Within r2SCAN, quasi-harmonic to first order, at constant pressure, with the electrons' part, if any, Hf3Nb2Ga3 (space group P63/mcm) is found to have a C_p(300 K) from r2SCAN of 193.6 J/(mol K).

Within r2SCAN, quasi-harmonic to first order, at constant pressure, with the electrons' part, if any, CoFeSi2 (space group P21) is found to have a C_p(300 K) from r2SCAN of 85.2 J/(mol K).

thortveitite (Sc2Si2O7) (space group C2/m) was studied in r2SCAN, quasi-harmonic to first order, at constant pressure, with the electrons' part, if any, where its C_p(300 K) from r2SCAN equals 183 J/(mol K).

lime (CaO) was studied in r2SCAN, quasi-harmonic to first order, at constant pressure, with the electrons' part, if any, where its C_p(300 K) from r2SCAN equals 42.8 J/(mol K). When it is measured, the heat capacity is 43.2 J/(mol K) (298 K).

Lu2Sn2O7 (space group Fd-3m) was studied in r2SCAN, quasi-harmonic to first order, at constant pressure, with the electrons' part, if any, where its C_p(300 K) from r2SCAN equals 218 J/(mol K). As measured, Lu2Sn2O7 (Fd-3m) has a heat capacity of 212.4 J/(mol K) (powder, 298.15 K, adiabatic calorimetry).

GeMnO4 (space group P2/c) was studied in r2SCAN, quasi-harmonic to first order, at constant pressure, with the electrons' part, if any, where its C_p(300 K) from r2SCAN equals 103.2 J/(mol K).

Within r2SCAN, quasi-harmonic to first order, at constant pressure, with the electrons' part, if any, Pd3Se4U (space group Pm-3n) is found to have a C_p(300 K) from r2SCAN of 194.4 J/(mol K).

Within r2SCAN, quasi-harmonic to first order, at constant pressure, with the electrons' part, if any, Ag6Eu2In8Zn3 (space group R-3m) is found to have a C_p(300 K) from r2SCAN of 494 J/(mol K).